First-principles data

formula	space group	method	result	observed
CGeTaV	P63mc	DFT-r2SCAN	quadrupole coupling size (V) 0.218 MHz; highest NQR line (V) 0.047 MHz; field gradient Vzz (Ge) -14.1 ×10²¹ V/m²; field gradient's asymmetry (Ge) 0.00; quadrupole coupling size (Ge) 66.6 MHz; highest NQR line (Ge) 11.1 MHz	-
antiperovskite La3InN	Pm-3m	r²SCAN+rVV10	volume 26.8 Å³/atom	volume 26.96 Å³/atom (diffraction)
AlGa3P3Sb	Amm2	DFT-r2SCAN	lowest optical phonon at the zone centre (negative if imaginary) 57.54 cm⁻¹	-
La2Ru5Si4	Fmmm	DFT-r2SCAN	interband ε2 (3 eV) 12; interband ε2 (5 eV) 7.6	-